Computed values

According to DFT-PBEsol, monoclinic Cr5Te8 has a net magnetic moment μ of 1.10 Bohr magnetons per atom. In experiments on CrTe1.6 (alloy, C2/m), the saturation moment per atom is 0.9231 μB (saturation magnetization).
According to r²SCAN+rVV10, the (11-20) surface of CdAl4As4Se (R3m) has a VBM depth below vacuum of 5.68 eV.
At the r²SCAN+U level, CeNiPuO6 (P-31c) shows a distance between the nearest nickel and oxygen atoms of 2.06 angstrom, a distance between the nearest plutonium and oxygen atoms of 2.06 angstrom and a distance between the nearest cerium and oxygen atoms of 2.28 angstrom.
According to DFT-r2SCAN, TiRh4Zn2Si (P4/mmm, no. 123) has a compression modulus of 223 GPa.
According to r²SCAN+rVV10 shifted to the HSE06 gap, Cs3Br2F (Cmcm, no. 63) has a long-wavelength index of refraction of 1.63, an ε∞ of 2.66, a 589 nm refractive index of 1.65, a birefringence Δn at long wavelengths of 0.002, a double refraction for 589 nm light of 0.001 and a νd of 41.
According to HSE06+SOC, electrons in BaSr2As2 (P-3m1) has a thermopower at 300 K for a doping level of 1e+18 cm⁻³ of -543 μV/K, a thermopower at 300 K for a doping level of 1e+19 cm⁻³ of -346 μV/K, a thermopower at 300 K for a doping level of 1e+20 cm⁻³ of -163 μV/K and a thermopower at 300 K for a doping level of 1e+21 cm⁻³ of -57 μV/K.
According to HISS, Sr2Te3 (P-1, no. 2) (on the lattice of Sr2Se3) has a conduction-band effective mass of 0.14 m₀.
At the DFT-r2SCAN level, Ca5CuO6 (C2/m, no. 12) shows a distance between the nearest copper and oxygen atoms of 2.06 angstrom and a distance between the nearest calcium and oxygen atoms of 2.30 angstrom.
According to r²SCAN+D3, the (0001) facet of Na2ZrI6 (R-3, no. 148) has a surface ionisation potential from a semi-local functional of 6.59 eV and a depth of the conduction band minimum below the vacuum level in semilocal DFT of 4.50 eV.
At the r²SCAN+SOC level, electrons as charge carriers in LaPtSbO6 (P312, no. 149) shows a maximum S²σ/τ at 300 K of 15 ×10¹⁰ W/(m K² s), a maximum S²σ/τ at 600 K of 26 ×10¹⁰ W/(m K² s) and a maximum S²σ/τ at 900 K of 28 ×10¹⁰ W/(m K² s).
At the r²SCAN+rVV10 level, C9H13NO2S (P21, no. 4) shows a G-modulus of 6.6 GPa, a Young's modulus (Y) of 17.0 GPa, a lateral contraction ratio ν of 0.28, a density ρ of 1.44 g/cm^3, a bulk modulus of 12.8 GPa and a universal anisotropy index (5G_V/GR + KV/KR − 6) of 1.3.
According to r²SCAN+rVV10, KLaIn2Br6 (R3, no. 146) has a mean net atomic charge of K from Bader analysis of 0.85 e, a mean net atomic charge of La from Bader analysis of 2.01 e, a mean net atomic charge of In from Bader analysis of 0.74 e and a mean net atomic charge of Br from Bader analysis of -0.72 e.
At the r²SCAN+SOC level, hole carriers in Ba2CaC6O6N6 (R-3, no. 148) (remark: The holes are so heavy that they may hop rather than move in bands, which the calculation assumes) shows a thermopower at 300 K for a doping level of 1e+18 cm⁻³ of 771 μV/K, a thermopower at 300 K for a doping level of 1e+19 cm⁻³ of 573 μV/K, a thermopower at 300 K for a doping level of 1e+20 cm⁻³ of 374 μV/K and a thermopower at 300 K for a doping level of 1e+21 cm⁻³ of 173 μV/K.
At the r²SCAN+SOC level, IrSe2 (Pnma, no. 62) (remark: The undoped crystal's own electrons and holes change the coefficient by 10 μV/K or more up to 10²¹ per cm³ at 300 K, up to 10²¹ at 600 K and up to 10²¹ at 900 K, and the second set's often at heavier doping and lower temperature too. Those values hang on the overlap, and on giving electrons and holes the same relaxation time. r2SCAN can close a real gap. HSE06 gives these bands no gap) shows an intrinsic Seebeck coefficient at 300 K with DOS scattering of 19 μV/K, an intrinsic Seebeck coefficient at 600 K with DOS scattering of 8 μV/K and an intrinsic Seebeck coefficient at 900 K with DOS scattering of 0 μV/K.
At the DFT-HSE06 level, Sr2TiPbO6 (C2/m) shows a calculated electronic band gap of 3.21 eV.
At the DFT-r2SCAN level, TaMn2B4 (Immm, no. 71) shows a calculated electronic band gap of 0.00 eV.
At the optB88-vdW level, SrPbP (P4/nmm, no. 129) shows a DOS within ~0.2 eV of EF of 0.282 states/eV per atom.
At the DFT-r2SCAN level, MgScTiS4 (Imma, no. 74) shows an EFG tensor eigenvalue Vzz for Mg of 0.20 ×10²¹ V/m², a Mg-site field-gradient asymmetry parameter of 0.51, an abs(CQ) for Mg of 0.946 MHz, a highest ν_NQR(Mg) of 0.271 MHz, an EFG tensor eigenvalue Vzz for Sc of 0.48 ×10²¹ V/m² and a Sc-site field-gradient asymmetry parameter of 0.34.
At the G₀W₀@r²SCAN (with r²SCAN's spin-orbit coupling added) level, BaIn2Sb4 (Pnma, no. 62) shows a calculated spin-orbit-corrected G0W0 minimum direct gap of 0.59 eV and a calculated G₀W₀+SOC gap difference Eg(direct) − Eg(fundamental) of 0.06 eV.
At the r²SCAN+U level, Ba2FeInO6 (P4/mmm, no. 123) shows a color coordinate L* of 52, an a* value of 4, a CIE 1976 b* coordinate of -9 and a C* (CIELAB color) of 10.
According to HSE06+SOC, holes in MgSb4Se7 (C2/m) has a thermopower at 900 K for a doping level of 1e+19 cm⁻³ of 440 μV/K, a thermopower at 900 K for a doping level of 1e+20 cm⁻³ of 301 μV/K and a thermopower at 900 K for a doping level of 1e+21 cm⁻³ of 115 μV/K.
According to r²SCAN+rVV10, LaPuO2Br2 (P4mm, no. 99) has a c-axis hole mass mh,c of 7.6 m₀.
At the DFT (LDA) level, Ge3Sb2Se2Te4 (R3m, no. 160) shows a ΔEf of -0.09 eV/atom.
At the DFT-r2SCAN level, Na4MoSe5 (R-3m, no. 166) shows a net magnetic moment μ of 0.03 Bohr magnetons per atom.